[r2SCAN] gadolinium sulfide (GdS) (Fm-3m, no. 225): magnetic moment per atom = 0.0 μB/atom
[r2SCAN] Sc3ZnC4 (Immm): bulk modulus B = 159 GPa
[MACE-MPA-0 (machine-learned potential)] W-Ru-Al compound W2RuAl5 (P4/mmm, no. 123) (remark: without LO-TO splitting): ω_max(Γ) = 329 cm⁻¹
[HSE06] MgO (Pm-3m): ΔE_f = -2.0 eV atom⁻¹ [experiment: MgO (periclase, Fm-3m): formation enthalpy -601.7 kJ/mol (298 K, coarse crystals)]
[PBEsol] GaAlAs2 (Cm), -0.8% biaxial strain in the (100) plane: orientationally averaged effective hole mass (harmonic average) = 0.183 mₑ, strain-induced change in total energy = 1.554 meV/atom, average in-plane stress (tensile positive) = -1.335 GPa
[r2SCAN] La-Rh-Au compound La3RhAu5 (Amm2, no. 38): rigidity modulus = 13 GPa, Young's modulus = 36 GPa
[r²SCAN+rVV10] PdGeSe (Pca21, no. 29): crystallographic density D_x = 7.72 g/cm3, energy above the convex hull of competing phases = -32 meV/atom, E_coh = 4.19 eV atom⁻¹
[r2SCAN] Si2ON2 (Cc): ΔE_f = -1.8 eV atom⁻¹ [experiment: Si2ON2 (sinoite, Cmc21): formation enthalpy -887.5 kJ/mol (298.15 K)]
[r²SCAN+U+rVV10] Rb2CrBrCl3 (Aea2, no. 41) (remark: the magnetic order is undecided): max. atomic moment = 3.47 μB, magnetization = 0.23 T, FM stabilisation energy against the most favourable competing order = 0.0 meV per magnetic atom [experiment: Rb2CrBrCl3 (phase not stated): saturation magnetisation 0.225 T]
[PBEsol] lithium nickel silicide (Li3NiSi) (R3m, no. 160): volume per atom = 13 Å3/atom
[r²SCAN+U] lithium iron fluoride (LiFe2F6) (C2, no. 5): crystallographic density D_x = 3.96 g/cm3, energy above the convex hull of competing phases = 16 meV/atom
[PBE] potassium niobium sulfide (KNbS2) (P63/mmc, no. 194): crystallographic density D_x = 3.99 g/cm3, energy above the convex hull of competing phases = 9 meV/atom, E_coh = 4.70 eV atom⁻¹
[r2SCAN] V-Os-Be compound VOs2Be (Fm-3m, no. 225): crystallographic density D_x = 14.74 g/cm3, E_coh = 6.49 eV atom⁻¹, electronic DOS g(E_F) = 0.49 per eV per atom
[optB88-vdW] WMoO4Br4 (Pm, no. 6), 2D form, 1 ML: cleavage energy E_cl = 0.2 J m⁻²
[r2SCAN] Ca5Rh6Sb6 (Im-3m): magnetic moment per atom = 0.0 μB/atom
[PBEsol] WSSe (R3m, no. 160), 2D form, 1 ML: orientationally averaged effective hole mass (harmonic average) = 0.450 mₑ
[PBE] tungsten cobalt phosphide (WCoP) (P-62m, no. 189): crystallographic density D_x = 12.35 g/cm3, energy above the convex hull of competing phases = 2 meV/atom, E_coh = 6.08 eV atom⁻¹, electronic DOS g(E_F) = 0.71 per eV per atom
[r2SCAN] KNa(NO2)2 (C2/m, no. 12): crystallographic density D_x = 2.06 g/cm3, E_coh = 3.79 eV atom⁻¹
[PBEsol] palladium mercury antimonide (Pd5Hg4Sb) (P4/mmm, no. 123): crystallographic density D_x = 13.97 g/cm3, electronic DOS g(E_F) = 0.37 per eV per atom
[PET-OMat-S+D3(BJ) (machine-learned potential)] ZB InP, (001)-plane biaxial strain: +1.5%, cell clamped out of plane: strain-induced change in total energy = 4.878 meV/atom, average in-plane stress (tensile positive) = 1.966 GPa
[r²SCAN+U] barium nickel oxide (Ba2Ni2O5) (Amm2, no. 38): crystallographic density D_x = 5.92 g/cm3, energy above the convex hull of competing phases = 68 meV/atom
[r2SCAN] sodium rhodium fluoride (NaRhF4) (Cmmm, no. 65): ΔE_f = -2.2 eV atom⁻¹
[r2SCAN] Li4BaP2 (R-3m): ΔE_f = -0.9 eV atom⁻¹
[PET-MAD-S 1.6 (machine-learned potential)] VNbCN (P3m1) (remark: without LO-TO splitting): ω_max(Γ) = 711 cm⁻¹
[r²SCAN+rVV10] potassium vanadium molybdenum oxide (KVMoO6) (P21, no. 4): rigidity modulus = 28 GPa, Young's modulus = 71 GPa
[r2SCAN] samarium scandium oxide (SmScO3) (Pnma, no. 62): crystallographic density D_x = 6.37 g/cm3, energy above the convex hull of competing phases = -25 meV/atom
[r²SCAN+U] potassium iron molybdenum oxide (KFeMo2O8) (P-3m1, no. 164): crystallographic density D_x = 3.48 g/cm3, energy above the convex hull of competing phases = -11 meV/atom [experiment: KFeMo2O8 (P-3c1): density 3.48 g/cm³ (X-ray density)]
[PBE] scandium gallium nitride (ScGaN2) (R-3m, no. 166), (0001)-plane biaxial strain: -1%: volume per atom = 10 Å3/atom
[r²SCAN+U] Rb2NiPdF6 (Fm-3m): computed E_g^dir = 2.29 eV
[r2SCAN] barium titanium iron arsenide (BaTiFeAs2) (Cmme, no. 67): crystallographic density D_x = 5.75 g/cm3, E_coh = 4.33 eV atom⁻¹, electronic DOS g(E_F) = 0.312 per eV per atom
[LDA] bcc Li, (111)-plane biaxial strain: -0.75%: volume per atom = 18 Å3/atom [experiment: unstrained Li (Im-3m): volume 21.05 Å³/atom (20 K, diffraction)]
[r²SCAN+rVV10] cesium potassium phosphide (CsK2P) (P-3m1, no. 164): crystallographic density D_x = 2.69 g/cm3, energy above the convex hull of competing phases = 1 meV/atom, E_coh = 1.90 eV atom⁻¹